DFT results

Compound	Space group	Theory	Result	lab value
Li<sub>2</sub>PbGeSe<sub>2</sub>S<sub>2</sub>	C2	r²SCAN shifted to the HSE06 gap + SOC	refractive index n (λ → ∞) 2.70; electronic dielectric constant 7.29; refractive index at 589 nm 3.20; Δn (long-wavelength limit) 0.122; birefringence at a wavelength of 589 nm 0.403; direct absorption edge (α = 1 μm⁻¹) 2.09 eV	-
C<sub>12</sub>H<sub>6</sub>O<sub>4</sub>·2H<sub>2</sub>O	P-1	r²SCAN+rVV10 shifted to the HSE06 gap	refractive index n (λ → ∞) 1.89; electronic dielectric constant 3.59; refractive index at 589 nm 2.02; Δn (long-wavelength limit) 0.855; birefringence at a wavelength of 589 nm 1.087; direct absorption edge (α = 1 μm⁻¹) 3.66 eV	-
α-ZrNCl	Pmmn	r²SCAN+rVV10 shifted to the HSE06 gap	refractive index n (λ → ∞) 2.24; electronic dielectric constant 5.00; refractive index at 589 nm 2.34; Δn (long-wavelength limit) 0.281; birefringence at a wavelength of 589 nm 0.357; Abbe number (ν<sub>d</sub>) 14	ZrNCl (R-3m): electronic permittivity = 5 (in the basal plane, optical reflectivity)
alpha′-Ca(BH4)2	I-42d	r²SCAN shifted to the HSE06 gap	refractive index n (λ → ∞) 1.59; electronic dielectric constant 2.53; refractive index at 589 nm 1.61; Δn (long-wavelength limit) 0.008; birefringence at a wavelength of 589 nm 0.008; Abbe number (ν<sub>d</sub>) 42	-
RbSrCrO4	P21/m	r²SCAN+U shifted to the HSE06 gap	refractive index n (λ → ∞) 1.76; electronic dielectric constant 3.10; refractive index at 589 nm 1.80; Δn (long-wavelength limit) 0.049; birefringence at a wavelength of 589 nm 0.046; direct absorption edge (α = 1 μm⁻¹) 2.54 eV	-
NpH<sub>2</sub>Br	R-3m	r²SCAN+rVV10 shifted to the HSE06 gap	refractive index n (λ → ∞) 2.31; electronic dielectric constant 5.33; refractive index at 589 nm 2.50; Δn (long-wavelength limit) 0.147; birefringence at a wavelength of 589 nm 0.253; direct absorption edge (α = 1 μm⁻¹) 2.75 eV	-
Ni<sub>3</sub>TiSb<sub>2</sub>(PO<sub>4</sub>)<sub>6</sub>	R3	r²SCAN+U shifted to the HSE06 gap	refractive index n (λ → ∞) 1.85; electronic dielectric constant 3.41; refractive index at 589 nm 1.91; Δn (long-wavelength limit) 0.087; birefringence at a wavelength of 589 nm 0.093; direct absorption edge (α = 1 μm⁻¹) 2.68 eV	-
KCoAu3(CN)6	P312	r²SCAN shifted to the HSE06 gap	refractive index n (λ → ∞) 1.91; electronic dielectric constant 3.64; refractive index at 589 nm 1.98; Δn (long-wavelength limit) 0.108; birefringence at a wavelength of 589 nm 0.084; Abbe number (ν<sub>d</sub>) 15	-
YbCl<sub>2</sub> (ytterbium chloride)	Pbca	r²SCAN shifted to the HSE06 gap	refractive index n (λ → ∞) 1.84; electronic dielectric constant 3.37; refractive index at 589 nm 1.88; Δn (long-wavelength limit) 0.008; birefringence at a wavelength of 589 nm 0.009; Abbe number (ν<sub>d</sub>) 23	-
Na2CePrSe4	P2/m	r²SCAN+rVV10 shifted to the HSE06 gap	refractive index n (λ → ∞) 2.20; electronic dielectric constant 4.82; refractive index at 589 nm 2.28; Δn (long-wavelength limit) 0.112; birefringence at a wavelength of 589 nm 0.134; direct absorption edge (α = 1 μm⁻¹) 2.88 eV	-
CuScSnS<sub>4</sub> (copper scandium tin sulfide)	Imma	r²SCAN shifted to the HSE06 gap	refractive index n (λ → ∞) 3.00; electronic dielectric constant 9.03; refractive index at 589 nm 3.52; Δn (long-wavelength limit) 0.228; birefringence at a wavelength of 589 nm 0.271; direct absorption edge (α = 1 μm⁻¹) 0.87 eV	-
CaSeO4	P6422	r²SCAN shifted to the HSE06 gap	refractive index n (λ → ∞) 1.62; electronic dielectric constant 2.63; refractive index at 589 nm 1.64; Δn (long-wavelength limit) 0.065; birefringence at a wavelength of 589 nm 0.069; Abbe number (ν<sub>d</sub>) 55	-
Cs<sub>2</sub>HPO<sub>3</sub>	Pnma	r²SCAN shifted to the HSE06 gap	refractive index n (λ → ∞) 1.60; electronic dielectric constant 2.56; refractive index at 589 nm 1.61; Δn (long-wavelength limit) 0.008; birefringence at a wavelength of 589 nm 0.010; Abbe number (ν<sub>d</sub>) 58	-
Rb<sub>4</sub>CaCd<sub>3</sub>Cl<sub>12</sub> (rubidium calcium cadmium chloride)	Im-3m	r²SCAN+rVV10 shifted to the HSE06 gap	refractive index n (λ → ∞) 1.72; electronic dielectric constant 2.95; refractive index at 589 nm 1.74; Abbe number (ν<sub>d</sub>) 37; direct absorption edge (α = 1 μm⁻¹) 4.89 eV; theoretical absorption onset energy minus bandgap 0.72 eV	-
Cs<sub>5</sub>TaO<sub>4</sub>Cl<sub>2</sub>	Amm2	r²SCAN+rVV10 shifted to the HSE06 gap	refractive index n (λ → ∞) 1.68; electronic dielectric constant 2.84; refractive index at 589 nm 1.71; Δn (long-wavelength limit) 0.006; birefringence at a wavelength of 589 nm 0.006; Abbe number (ν<sub>d</sub>) 46	-
Cd(BF<sub>4</sub>)<sub>2</sub>	C2/c	r²SCAN shifted to the HSE06 gap	refractive index n (λ → ∞) 1.38; electronic dielectric constant 1.89; refractive index at 589 nm 1.38; Δn (long-wavelength limit) 0.011; birefringence at a wavelength of 589 nm 0.011; Abbe number (ν<sub>d</sub>) 120	-
Cs2FeGaS4	C2	r²SCAN+rVV10 shifted to the HSE06 gap	refractive index n (λ → ∞) 2.02; electronic dielectric constant 4.10; refractive index at 589 nm 2.12; Δn (long-wavelength limit) 0.179; birefringence at a wavelength of 589 nm 0.232; Abbe number (ν<sub>d</sub>) 12	-
BaLaAs<sub>2</sub>Se<sub>6</sub>	P2<sub>1</sub>/c	r²SCAN+rVV10 shifted to the HSE06 gap	refractive index n (λ → ∞) 2.97; electronic dielectric constant 8.79; refractive index at 589 nm 3.55; Δn (long-wavelength limit) 0.319; birefringence at a wavelength of 589 nm 0.674; direct absorption edge (α = 1 μm⁻¹) 2.14 eV	-
WO3	Pm-3m	r²SCAN shifted to the HSE06 gap	refractive index n (λ → ∞) 2.59; electronic dielectric constant 6.72; refractive index at 589 nm 2.92; direct absorption edge (α = 1 μm⁻¹) 2.81 eV; theoretical absorption onset energy minus bandgap 1.10 eV; direct absorption edge (α = 10 μm⁻¹) 2.85 eV	WO3 (P21/c): refractive index = 2.5 (single crystal, 298 K, mean of principal indices, modified Chaulnes method), electronic permittivity = 5 (300 K)
Li<sub>2</sub>Mn(HPO<sub>4</sub>)(PO<sub>4</sub>)	P2<sub>1</sub>	r²SCAN+U shifted to the HSE06 gap	refractive index n (λ → ∞) 1.72; electronic dielectric constant 2.95; refractive index at 589 nm 1.76; Δn (long-wavelength limit) 0.066; birefringence at a wavelength of 589 nm 0.075; Abbe number (ν<sub>d</sub>) 23	-
Sr<sub>4</sub>SbPO	I4mm	r²SCAN+rVV10 shifted to the HSE06 gap	refractive index n (λ → ∞) 2.60; electronic dielectric constant 6.73; refractive index at 589 nm 3.00; Δn (long-wavelength limit) 0.049; birefringence at a wavelength of 589 nm 0.154; direct absorption edge (α = 1 μm⁻¹) 1.83 eV	-
Cs<sub>3</sub>SrCd<sub>2</sub>Cl<sub>9</sub> (cesium strontium cadmium chloride)	P-3m1	r²SCAN+rVV10 shifted to the HSE06 gap	refractive index n (λ → ∞) 1.72; electronic dielectric constant 2.96; refractive index at 589 nm 1.75; Δn (long-wavelength limit) 0.001; birefringence at a wavelength of 589 nm 0.002; Abbe number (ν<sub>d</sub>) 40	-
SrCoIO<sub>6</sub>	P312	r²SCAN shifted to the HSE06 gap	refractive index n (λ → ∞) 1.92; electronic dielectric constant 3.67; refractive index at 589 nm 1.96; Δn (long-wavelength limit) 0.138; birefringence at a wavelength of 589 nm 0.158; Abbe number (ν<sub>d</sub>) 32	-
RbLiZnSe<sub>2</sub> (rubidium lithium zinc selenide)	I-4m2	r²SCAN shifted to the HSE06 gap	refractive index n (λ → ∞) 2.18; electronic dielectric constant 4.74; refractive index at 589 nm 2.29; Δn (long-wavelength limit) 0.048; birefringence at a wavelength of 589 nm 0.061; Abbe number (ν<sub>d</sub>) 13	-